TcYb2H6 (Fm-3m) by DFT-r2SCAN => mean atomic volume 9.9 A^3/atom
SrCa3Pt (Pmn21) by r2SCAN+rVV10 => mean atomic volume 37.9 A^3/atom
Ti2FeSi2 (C2/m) by mBEEF => mean atomic volume 13.7 A^3/atom
SnLaKF6 (P3) by DFT-HSE06 => mean atomic volume 16.1 A^3/atom
ScMnSm2O6 (P21/c) by r2SCAN+U => mean atomic volume 12.2 A^3/atom
Cr3WCu4Al4 (I4mm) by BEEF-vdW => mean atomic volume 13.2 A^3/atom
Lu4Sr3O9 (R3) by DFT-r2SCAN => mean atomic volume 15.3 A^3/atom
zinc pyroarsenate (C2/m), under an applied pressure of 15 GPa by PET-OMat-S (machine-learned potential) => mean atomic volume 11.1 A^3/atom; vs measured: Zn2As2O7 (C2/c) at ambient pressure: volume = 12.13 Å³/atom (240 K, diffraction)
GaPt9Fe2 (P4/mmm) by DFT-r2SCAN => mean atomic volume 14.8 A^3/atom
wurtzite magnesium selenide by PBEsol+D3(BJ) => mean atomic volume 25.3 A^3/atom
ordered Hf0.5Ti0.5In (P4/mmm) by DFT-r2SCAN => mean atomic volume 20.4 A^3/atom
Sn3MoV12 (Pmmm) by DFT-r2SCAN => mean atomic volume 14.8 A^3/atom